First-principles data

1. orthorhombic Cs2TeS2 [No. 36]: r²SCAN, of the electrons alone, at long wavelengths optical birefringence 0.430, optical index n 2.174
2. cubic intermetallic LiGa3 [No. 221], at the lattice parameters of ScGa3: rSCAN density of states within about 0.2 eV of the Fermi energy 0.342 states/eV per atom, mean magnitude of the group velocity on the Fermi surface 12.78 10⁵ m/s
3. hexagonal intermetallic BaCo2Ga6Al3 [No. 191]: r2SCAN atomic volume 17.3 A^3/atom
4. monoclinic AlBN2 [No. 8]: PBEsol on HSE06 bands+SOC direction-averaged μ_e at 300 K 147.4 cm²/(V s), μ_n (∥ strain plane, avg., 300 K) 170.3 cm²/(V s), electron mobility perpendicular to the strained plane at 300 K 101.7 cm²/(V s)
5. hexagonal intermetallic Pd2PbBi [No. 187]: r2SCAN formation energy ΔE_cp relative to the most competing phases 2 meV atom⁻¹, total density of states (TDOS) at E_F 0.50 per eV per atom
6. monoclinic NiCrO(AsO4) [No. 15]: r²SCAN+U mass per unit volume 4.80 g/cm3, formation energy ΔE_cp relative to the most competing phases 25 meV atom⁻¹
7. ScMgGa [P-62m], (11-21) surface: PBE γ_surf 1.11 J/m^2
8. tetragonal vanadium silicide VSi3 [No. 139]: PBEsol density of states within about 0.2 eV of the Fermi energy 0.763 states/eV per atom
9. pyrochlore PbTiO3: r2SCAN mass per unit volume 7.48 g/cm3, formation energy ΔE_cp relative to the most competing phases 209 meV atom⁻¹, cohesive energy (E_coh) 5.54 eV/atom, total density of states (TDOS) at E_F 0.41 per eV per atom [experimental value: PbTiO3 (P4mm): density = 7.96 g/cm³]
10. rhombohedral B4SeS3 [No. 160]: r²SCAN+rVV10 magnetization M 0.00 μB/atom
11. monoclinic SbAsO3 [No. 7]: HSE06+D3 static relative permittivity 13.3
12. Cs2CdPbBr6 [Fm-3m], -1% biaxial strain in the (001) plane: PBEsol harmonic mean of the directional hole effective masses 0.481 m_0, strain energy per atom 1.403 meV atom⁻¹, mean biaxial stress (tension positive) -0.603 GPa
13. rhombohedral SbCN3 [No. 167]: HSE06 high-frequency relative permittivity 6.44, lowest Γ-point optical vibrational wavenumber 206 cm-1, highest Γ-point phonon frequency including LO–TO splitting 1499 cm-1
14. Ba2Au [R-3m]: r2SCAN atomic volume 50.2 A^3/atom
15. trigonal intermetallic NaAu3Bi2 [No. 156]: PBE formation energy per atom -0.11 eV/atom
16. rhombohedral Sr3Cu2As2F2 [No. 166]: r2SCAN formation energy per atom -2.01 eV/atom
17. tetragonal sodium calcium technetium oxide Na3CaTc4O12 [No. 111], double counting: following, kelvin: 600: PBEsol+DMFT at 600 K, paramagnetic band gap of the paramagnetic state from DMFT 0.0 eV, DMFT mass enhancement 1.7, Sommerfeld parameter γ per f.u. in dynamical mean-field theory (DMFT) 38.5 mJ/(mol K²), maximum persistent local magnetic moment along one axis in the paramagnetic state (DMFT) 0.7 μB, largest instantaneous local magnetic moment along one axis from DMFT 1.89 μB
18. Cs2Li2CrSe4 [Ibam], double counting: following, kelvin: 600: PBEsol+DMFT at 600 K, paramagnetic PM-phase electronic gap within DMFT 0.6 eV, maximum persistent local magnetic moment along one axis in the paramagnetic state (DMFT) 2.2 μB, largest instantaneous local magnetic moment along one axis from DMFT 2.66 μB
19. hexagonal CsSb4O6I [No. 191]: r²SCAN+rVV10 mass per unit volume 5.04 g/cm3, formation energy ΔE_cp relative to the most competing phases 36 meV atom⁻¹, cohesive energy (E_coh) 4.01 eV/atom
20. NiSc7I12 [R-3]: r²SCAN+rVV10 (remark: the magnetic order is undecided) largest local moment 0.51 μB, μ_0M 0.00 T, energy change from FM to the most stable non-FM ordering 0.0 meV per magnetic atom
21. rhombohedral rubidium bismuth oxide RbBiO2 [No. 166]: r2SCAN r2SCAN electronic dielectric constant 5.02
22. rock-salt RbI [Fm-3m], at 4 GPa: GW (G0W0@PBE) theoretical lowest direct band-gap energy E_dir 6.340 eV [experimental value: RbI (NaCl structure, Fm-3m) at ambient pressure: band gap = 6.3 eV]
23. monoclinic niobium tungsten selenide NbWSe4 [No. 8]: PBE density of states within about 0.2 eV of the Fermi energy 0.495 states/eV per atom
24. tetragonal Ca2FeO3Cl [No. 129]: r²SCAN+U mass per unit volume 3.61 g/cm3, formation energy ΔE_cp relative to the most competing phases 6 meV atom⁻¹
25. wurtsalt ZnZrN2: r2SCAN average electron effective mass 1.40 m_0
26. orthorhombic silver mercury sulfide AgHgS [No. 63]: r2SCAN (remark: doubtful: it relaxed to a cell whose proportions differ from the given one's by over 8%) atomic volume 26.1 A^3/atom
27. tetragonal Cs2SeBr2Cl4 [No. 139]: r²SCAN+rVV10 mass per unit volume 3.85 g/cm3, formation energy ΔE_cp relative to the most competing phases 3 meV atom⁻¹, cohesive energy (E_coh) 2.72 eV/atom
28. tetragonal intermetallic Mn6Ru2Zn [No. 139]: r2SCAN magnetization M 0.00 μB/atom
29. monoclinic BaSO4 [No. 11]: PBE formation energy per atom -2.21 eV/atom [experimental value: BaSO4 (barite, Pnma): formation enthalpy = -1473.6 kJ/mol (298 K)]
30. wurtz-kesterite Cu2ZnSiS4, spin polarization neglected: r²SCANh atomic volume 18.0 A^3/atom [experimental value: Cu2ZnSiS4 (Pmn21): volume = 18.26 Å³/atom (296 K, diffraction)]
31. hexagonal RbAs4O6Br [No. 191]: r²SCAN+rVV10 magnetization M 0.00 μB/atom
32. orthorhombic intermetallic NbIr [No. 51], at the lattice parameters of WIr: PW91 (remark: doubtful) mean magnitude of the group velocity on the Fermi surface 4.500 10⁵ m/s